| formula | space group | system | functional | remark | result | experiment |
|---|---|---|---|---|---|---|
| Zr2Ni2AlSb | I-42d | - | HSE06 + SOC | - | undoped conductivity over relaxation time (600 K) 0.015 ×10¹⁸ per Ω m s; undoped conductivity over relaxation time (900 K) 0.29 ×10¹⁸ per Ω m s | - |
| Al2Mg3Si3O12 garnet | - | - | revPBE | - | elastic constant C33 253 GPa; elastic constant C44 77.0 GPa; elastic constant C66 77.0 GPa | C44 = 90 GPa (pyrope, garnet, single crystal, 298 K) |
| L-Mg2NF | - | - | r2SCAN | - | highest mode slope 7.1 cm-1/GPa; highest mode Gruneisen parameter 1.30; least Gruneisen parameter of modes from 50 cm-1 -0.4; bulk modulus 107 GPa | - |
| orthorhombic CdAg2SBr2 | Cmc2_1 | - | r²SCAN+rVV10 | - | electron effective mass 0.23 electron masses | - |
| monoclinic AgRb2F3 | C2/c | - | r2SCAN | - | electron density of states mass 0.76 m_e; effective density of conduction states at 300 K 1.7e+19 per cm³; distance to the next conduction band 1.92 eV; hole mass 7.8 m_e; hole density of states mass 14 m_e; effective density of valence states at 300 K 1.3e+21 per cm³ | - |
| Cu(111) on Ta2O5(100) (B-type pentoxide structure) | - | - | r²SCAN+rVV10 | this method failed a lab check: a work of adhesion's change between two substrates | work of separation 0.83 J/m²; work of adhesion (at most twice the metal's surface energy) 0.83 J/m²; contact angle 124 degrees | - |
| alpha-B2O3 | P3121 | at 300 K | r2SCAN | - | frequency below which heat is carried (50%) 123 cm-1; frequency below which heat is carried (90%) 550 cm-1 | - |
| hexagonal ReB4 | P6_3/mmc | - | r²SCAN+D3, Reuss's bound, as under hydrostatic pressure | - | bulk modulus 318 GPa | - |
| orthorhombic Cs2Se | Pnma | - | r²SCAN+rVV10 | - | energy above hull 0.0 meV/atom; cohesive energy 2.74 eV/atom; density 4.46 g/cm³ | Cs2Se (phase not stated): cohesive energy = 2.85 eV per atom (heats of formation), density = 4.39 g/cm³ (pycnometric) |
| H8TiN2F6 | P-3m1 | at 1 GPa | rev-vdW-DF2 | - | volume 8.1 Å³ per atom | H8TiN2F6 (P-3m1) at ambient pressure: volume = 8.39 Å³/atom (diffraction) |
| orthorhombic Al4Sc3Y | Pmma | - | r2SCAN | - | mean interband ε2 from 800 to 2500 nm 31 | - |
| trigonal ScCeCs2Se4 | P-3m1 | - | r²SCAN+rVV10 | - | volume 31.7 Å³ per atom | - |
| trigonal IrSc2O6 | P-31m | - | r2SCAN | - | shear modulus 108 GPa; Young's modulus 277 GPa | - |
| Sr2ZnRuO6 | C2/m | (001) surface, ending in Zn over O and, on the other side, ending in O over Sr | r2SCAN | - | mean surface energy 1.10 J/m²; mean tensile surface stress averaged over directions -0.3 N/m | - |
| trigonal TiCr4Se8 | P-3m1 | - | r2SCAN | - | volume 20.8 Å³ per atom | - |
| cubic MgAu(110) grown on hexagonal Nb3Te4(10-10) | - | - | r²SCAN+rVV10 | - | shortest distance across 2.72 Å | - |
| monoclinic MoVNb3 | C2/m | - | r2SCAN | - | bulk modulus 174 GPa | - |
| cubic Ca3SbN | Pm-3m | - | the RPA on formation and cohesion (on r²SCAN's orbitals) | - | formation energy by the RPA -1.20 eV per atom; cohesive energy by the RPA 3.63 eV per atom | - |
| orthorhombic CoGe2 (201) | Cmce | outermost layer Ge, subsurface Co2Ge2 | r2SCAN | - | tensile surface stress averaged over directions 2.1 N/m | - |
| monoclinic MgYbF4 | C2/c | - | HSE06 | - | calculated band gap 2.12 eV | - |
| orthorhombic GaPt6Ni5 | Cmmm | - | r2SCAN | - | states at the Fermi level 0.85 per eV per atom | - |
| triclinic Ti4Cu3Li2Na3O12 | P-1 | - | r²SCAN+U | - | magnetic moment 0.00 μB per atom | - |
| rhombohedral HgCaI2 (11-20) | R-3m | d_slab = 6.6 Å | HSE06 | - | surface electron affinity 2.14 eV | - |
| hexagonal Ga3RuNi2Zr3 | P-62m | - | r2SCAN | - | shear modulus 76.2 GPa; Young's modulus 197 GPa; Poisson ratio 0.29; density 8.09 g/cm³; hydrostatic bulk modulus 157 GPa; universal anisotropy index 0.08 | - |